Computed values

We ran r²SCAN on CuIrSiS4 in Imma (at 300 K) and found that its frequency ω at which the normalized cumulative κL of 100 nm grains reaches 50% is 79 cm⁻¹ and its frequency ω at which the normalized cumulative κL of 100 nm grains reaches 90% is 209 cm⁻¹.
We ran r²SCAN on Mg₃Nb₂O₈ in Cmce and found that its cv at 298 K is 0.617 J g⁻¹ K⁻¹.
When BaCu₂Au₃ in P6/mmm is calculated with r²SCAN, the magnitude of CQ(Cu) is 13.5 MHz and the highest NQR transition frequency for Cu is 6.73 MHz.
When CdO in Fm-3m is calculated with revTPSS, the calculated band-gap energy is 0.00 eV. When it is measured, the band gap is 0.84 eV (rocksalt, 300 K, indirect).
We ran r²SCAN+U on zincochromite (zinc chromite) and found that its ⟨q_Bader⟩(Zn) is 1.35 e, its ⟨q_Bader⟩(Cr) is 1.85 e and its ⟨q_Bader⟩(O) is -1.26 e.
When Y₂MnPd₉ in P4/mmm is calculated with r²SCAN, the elastic constant C11 is 185 GPa, the elastic constant C12 is 119 GPa, the elastic constant C13 is 123 GPa, the elastic constant C33 is 185 GPa, the elastic constant C44 is 73.7 GPa and the elastic constant C66 is 69.4 GPa.
When Y₄RhGa₁₂ in Im3̄m is calculated with r²SCAN, the Vzz at the Y nucleus is 3.63 ×10²¹ V/m², the asymmetry parameter of the electric field gradient at Y is 0.00 and the Vzz at the Rh nucleus is 0.00 ×10²¹ V/m².
When BaAgCuCl5 in C2/c is calculated with r²SCAN+U+rVV10, the occupation n_4d per Ag atom is 9.7, the centre of gravity of the occupied Ag 4d states with respect to the Fermi energy is -2.81 eV, the occupation n_5p per Ba atom is 6.0, the centre of gravity of the occupied Ba 5p states with respect to the Fermi energy is -12.26 eV, the occupation n_3d per Cu atom is 9.5 and the centre of gravity of the occupied Cu 3d states with respect to the Fermi energy is -3.11 eV.
When Bi vacancy in monoclinic BaBiO3 in C2/m (site 2a at 0 0 0, in the growth that favours it most) is calculated with r²SCAN with HSE06 band edges (remark: further charges may be stable), the ΔHf (EF = E_VBM + Eg/2) is 1.67 eV.
When amorphous Al45Si30Y25 oxynitride with 12% N is calculated with r²SCAN+rVV10 (remark: a learned potential made the glass), the cv (harmonic, 100 K) is 0.213 J g⁻¹ K⁻¹, the cv (harmonic, 150 K) is 0.346 J g⁻¹ K⁻¹, the cv (harmonic, 200 K) is 0.458 J g⁻¹ K⁻¹, the cv (harmonic, 250 K) is 0.549 J g⁻¹ K⁻¹, the cv (harmonic, 300 K) is 0.621 J g⁻¹ K⁻¹ and the cv (harmonic, 400 K) is 0.723 J g⁻¹ K⁻¹.
We ran r²SCAN on SrCa₂RhO₅ in Immm and found that its n-type DOS effective mass is 6.6 m0, its effective conduction band density of states (300 K) is 4.3e+20 per cm³, its energy of the next same-spin conduction band above the lowest conduction band is 0.06 eV, its mh* is 7.5 m0, its m*_DOS,h is 11 m0 and its effective density of states in the valence band at 300 K is 9.7e+20 per cm³.
We ran HSE06 on monazite-type yttrium phosphate and found that its calculated band-gap energy is 7.62 eV. Measurements on YPO4 (I41/amd) find an optical gap of 8.55 eV (powder, 7 K, exciton peak in VUV luminescence excitation spectrum).